Simulation summary

With r²SCAN, we obtain for Ag2HgSiSe2S2 [Pmn2_1] a volume of 24.0 Å³ per atom.
Measurements on Li2ZnGeS4 (Pna21) find a volume of 19.90 Å³/atom (296 K, diffraction). Calculations on alpha-Li2ZnGeS4 with r²SCAN yield a volume of 20.0 Å³ per atom.
Calculations on ZrNbSiGe [Pmmm] (-1% biaxial strain parallel to (100)) with r²SCAN yield a volume of 17.3 Å³ per atom.
With SevenNet-l3i5 (machine-learned potential), we obtain for Sc6Zn6SnGe2 [C2/m] a volume of 18.1 Å³ per atom.
With r²SCAN, we obtain for Pt2CuGa [P4/mmm] a volume of 14.0 Å³ per atom.
Calculations on Cu2TiO3(SeO3) [C2/m] with r2SCAN+rVV10 yield a volume of 12.6 Å³ per atom.
With r²SCAN, we obtain for Ba2TiNbO6 [Fm-3m] a volume of 13.3 Å³ per atom.
With r²SCAN, we obtain for Sr2Pd3Bi [R-3m] a volume of 22.9 Å³ per atom.
Calculations on CdOsCl6 [R-3] with r²SCAN yield a volume of 23.2 Å³ per atom.
As measured, unstrained Cu2ZnSiS4 (Pmn21) has a volume of 18.26 Å³/atom (296 K, diffraction). With PET-OMat-S (machine-learned potential), we obtain for wurtzite-kesterite Cu2ZnSiS4 ([100] axis strained uniaxially by +1%) a volume of 18.5 Å³ per atom.
With r²SCAN, we obtain for Sn6GeAs7 [R-3] a volume of 23.1 Å³ per atom.
As measured, WO3 (P21/c) has a volume of 13.24 Å³/atom (diffraction). With r²SCAN, we obtain for monoclinic WO3 [P2_1/c] a volume of 13.6 Å³ per atom.
When TaIr3 (Pm-3m) at ambient pressure is measured, the volume is 14.67 Å³/atom (diffraction). With r²SCAN, we obtain for L12 TaIr3 [Pm-3m] (pressurized to 2 GPa) a volume of 14.7 Å³ per atom.
With r²SCAN, we obtain for CuIn2WO4 [P1] a volume of 13.5 Å³ per atom.
With r2SCAN+SOC, we obtain for Ti6AuPd [Pm-3] a volume of 16.2 Å³ per atom.
With MACE-MPA-0 (machine-learned potential), we obtain for Mn4ZnGaC2 [P-6m2] a volume of 11.0 Å³ per atom.
Calculations on Tl2Ag2ZrSe4 [C2/m] with r2SCAN+rVV10 yield a volume of 24.8 Å³ per atom.
Calculations on Na4BiIn3S8 [R-3m] with r²SCAN yield a volume of 21.8 Å³ per atom.
With r²SCAN, we obtain for Ti6Zn2C [P4/mmm] a volume of 15.1 Å³ per atom.
Calculations on Au4Cu [I4/mmm] with GGA-PBEsol yield a volume of 15.9 Å³ per atom.
As measured, unstrained VIr (Cmmm) has a volume of 13.67 Å³/atom (diffraction). Calculations on alpha-VIr [Cmmm] (+1.2% uniaxial strain along [010]) with GGA-PBEsol yield a volume of 13.4 Å³ per atom.
With r2SCAN+rVV10, we obtain for BiSbS3 [Pnma] a volume of 26.6 Å³ per atom.
With GGA-PBEsol, we obtain for NbMo2SiC4 [P3m1] (20% unlike-species pairs, P3m1 ordering) a volume of 12.3 Å³ per atom.
With r²SCAN, we obtain for Sr2UHfP4 [P2/m] a volume of 24.3 Å³ per atom.
With r2SCAN+D3(BJ), we obtain for ScSeCl [Pmmn] a volume of 24.6 Å³ per atom.
With r²SCAN, we obtain for Zr6NbZn [Fmmm] a volume of 21.3 Å³ per atom.
With r²SCAN, we obtain for KLaTi2O6 [C2/m] ([010] axis strained uniaxially by -1%) a volume of 16.8 Å³ per atom.
Calculations on Ti5NbNi4 [P4/m] with r²SCAN yield a volume of 14.1 Å³ per atom.
With HISS, we obtain for Hg4SSe2Te [P2/m] a volume of 23.7 Å³ per atom.
Calculations on Mn4Ni3Al [Immm] with GGA-PBEsol (remark: doubtful) yield a volume of 11.1 Å³ per atom.
With EAM (force field), we obtain for Fe4PtPd [F-43m] ([001] axis strained uniaxially by +2%) a volume of 12.6 Å³ per atom.
With r²SCAN, we obtain for NdPd2Ge2 [I4/mmm] a volume of 18.9 Å³ per atom.